Simulation summary

At the r2SCAN level, a (100)-oriented surface of CaNb2O3(PO4)2 (space group C2/c) (a half-occupied layer of CaO termination above O, from the bulk band edges) shows a VBM depth below vacuum of 6.53 eV.

At the PET-OMat-S (machine-learned potential) level, MgCdSc8Zr2 (space group I4/mmm) (+0.8% equibiaxial strain in (110)) shows an energy relative to the unstrained structure of 0.907 meV per atom and a direction-averaged in-plane stress σ_ip (positive for tension) of 0.764 GPa.

At the r²SCAN with HSE06 band edges level, an O vacancy in CsPbAsO4 (space group P21/m) (at (0.91, 0.25, 0.69), Wyckoff 2e, for the growth condition that minimizes the defect's E_f) (remark: further charges may be stable; From another starting structure this defect rearranged the whole cell, so a lower form exists, its energies are upper limits, and its levels may be wrong) shows a defect formation energy of the +1 charge state for E_F at the valence band edge of -0.78 eV and a defect formation energy of the 0 charge state for E_F at the valence band edge of 0.19 eV.

At the r²SCAN+rVV10 level, V3Ge(111) (Pm-3n) on top of Ba2NF(0001) (R-3m) shows a shortest interatomic distance across the interface of 1.92 Å and an interface dipole (ID) of 1.33 eV.

At the r²SCAN+rVV10 with HSE06 band edges level, F-43m ZnSe(100) on P4/nmm LaSF(001) shows a valence-band offset (film minus the substrate) of 1.43 eV and a conduction-band offset (film minus the substrate) of 1.42 eV.

According to HSE06, the (111) surface of Co3S4 (space group Fd-3m) (ending in half a plane of Co over S, from the bulk band edges) has a VBM depth below vacuum of 6.81 eV.

At the PBEsol level, SrYIr4 (space group F-43m) shows a density of states N(E) averaged over approximately E_F ± 0.4 eV of 0.777 states/eV per atom.

At the r2SCAN level, U3Fe4Ge4 (space group Immm) shows a U 6d projected DOS at the Fermi level (states/eV per U atom) of 0.36, a U 5f projected DOS at the Fermi level (states/eV per U atom) of 1.41, a Fe 3d projected DOS at the Fermi level (states/eV per Fe atom) of 0.76, a Ge 4s projected DOS at the Fermi level (states/eV per Ge atom) of 0.019 and a Ge 4p projected DOS at the Fermi level (states/eV per Ge atom) of 0.23.

According to r2SCAN, a (001)-oriented surface of Gd3Co2Ge4 (space group C2/m) (Ge termination above Gd and, on the other side, Gd termination above Co) has a mean surface energy γ of 1.15 J/m² and an azimuthally averaged mean surface stress (tensile > 0) of 1.7 N/m.

At the PET-OMat-S (machine-learned potential) level, PdHgIn4 (space group P4/mmm) (remark: without LO-TO splitting) shows a highest phonon wavenumber at q = 0 (without LO–TO splitting) of 143 cm-1.

At the r2SCAN level, Ca2BN2Br (space group R-3m) shows a main component V_zz of the EFG tensor at Br of 5.61 ×10²¹ V/m², a quadrupole asymmetry parameter for bromine of 0.00, a size of the Br NMR quadrupolar coupling C_Q of 41.9 MHz and a highest ν_NQR(Br) of 20.9 MHz.

At the r2SCAN level, Ra2ZrTiO6 (space group Fm-3m) shows an electron effective mass for density of states calculations of 4.0 m_0, an effective conduction band density of states (300 K) of 2e+20 cm⁻³, an energy separation to the next conduction band of 0.00 eV, an effective mass of a hole (m*_h) of 2.4 m_0, an effective hole mass for density of states calculations of 11 m_0 and an effective density of states in the valence band at room temperature of 8.9e+20 cm⁻³.

According to r2SCAN, LiCuZnHfS4 (space group P222) has an atomic volume of 20.4 Å3/atom.

According to MS0, a neutral Hf vacancy in HfIr4Al3 (space group P4/mmm) (32-atom supercell) has a density of states N(E) averaged over approximately E_F ± 0.4 eV of 0.281 states/eV per atom.

At the r2SCAN level, diffusion of interstitial H in Si (q=+1) shows a migration energy E_m for 3D transport of 0.48 eV.

According to r²SCAN+rVV10, Tl2TcI4Cl2 (space group C2/m) has an E_f of -0.72 eV/atom.

At the r2SCAN level, Sc3Mg3Pd2 (space group P-62m) shows a density of electronic states at ε_F of 0.63 per eV per atom.

According to r²SCAN+rVV10 with HSE06 band edges, SiO2(10-10) (P3221) covered by SrHg(111) (Pm-3m) (remark: this method failed a lab check: a barrier's change between two metals on one substrate) has a Schottky barrier Φ_n of 3.00 eV and a Schottky barrier Φ_p of 4.87 eV.

According to r2SCAN, Pd15AuIn4 (space group P4/mmm) has an In 5p orbital occupancy per atom of 1.9 and a mean energy of the filled indium 5p states measured from the Fermi level of -3.64 eV.

At the r2SCAN level, SrPmAgS3 (space group P21/m) shows an atomic volume of 24.8 Å3/atom.

In experiments on KMnF3 (Pm-3m), the volume is 14.68 Å³/atom (240 K, diffraction). According to rev-vdW-DF2, cubic perovskite KMnF3 has an atomic volume of 14.7 Å3/atom.

According to r2SCAN, AuGeSi (space group Amm2) has an unscreened plasma frequency of 4.35 eV, an RMS Fermi velocity of 9.79 ×10⁵ m/s, a ρ_0λ product of 26.5 ×10⁻¹⁶ Ω m², a min. plasma freq. of 1.97 eV, a max. plasma freq. of 6.14 eV and a ρ × λ (best axis) of 14.3 ×10⁻¹⁶ Ω m².

According to MACE-MPA-0 (machine-learned potential), NaCaCoH6 (space group F-43m) has an isotropic aggregate V_P of 6.558 km/s, a speed of sound (shear waves, polycrystal) of 3.780 km/s and a θ_D from elastic constants of 590.2 K.

At the r2SCAN level, LaMn4Al8 (space group I4/mmm) shows a fractional change in magnetic moment per fractional change in volume of 1.25 and a bulk modulus (K) of 87.5 GPa.

At the r²SCAN+U level, NiCoP2O7 (space group C2) shows a maximum phonon frequency of 1230 cm-1, a maximum longitudinal phonon frequency at the Gamma point of 1230 cm-1, an average phonon frequency of 486 cm-1, a first-moment Debye temperature of 932 K, a maximum phonon gap width Δω_max of 197 cm-1 and a vibrational energy at 0 K of 90.4 meV per atom.

According to r2SCAN, InAlP2 (space group P-4m2) has a ΔE_hull of 14 meV per atom, an atomization energy per atom of 3.74 eV/atom and a mass density of 3.68 g/cc.

According to r²SCAN+rVV10, AuF5 (space group C2/c) has a net spin moment μ_S from a spin-orbit calculation of 0.44 μB per formula unit.

According to r2SCAN, interfacial In occupying the Ga site at the Pd(001)/GaN(0001) contact (0.71×10¹⁴ atoms/cm²) (remark: an idealized interface; this method failed its lab check on Si and Ge) has a segregation energy from bulk GaN of -0.95 eV and an electron Schottky barrier height shift, doped minus undoped of 0.05 eV.

At the r²SCAN+SOC level, BeCd3SeTe3 (space group Cm) shows an electron band mass of 0.14 m_0.

At the r²SCAN + spin-orbit coupling level, TaCrIr2 (space group P4/mmm) shows a magnetocrystalline anisotropy constant of 8.36 MJ/m³ and a magnetocrystalline anisotropy (MCA) of 3.1 meV per magnetic atom.

At the r²SCAN+rVV10 level, C10H22Br2N4O2 (space group P-1) shows an E_f of -0.33 eV/atom.

At the r²SCAN+rVV10 level, Rb2PbCl4F2 (space group C2/m) shows a main component V_zz of the EFG tensor at Cl of 18.4 ×10²¹ V/m², a quadrupole asymmetry parameter for chlorine of 0.09, a size of the Cl NMR quadrupolar coupling C_Q of 36.3 MHz, a highest ν_NQR(Cl) of 18.2 MHz, a main component V_zz of the EFG tensor at F of 13.8 ×10²¹ V/m² and a quadrupole asymmetry parameter for fluorine of 0.13.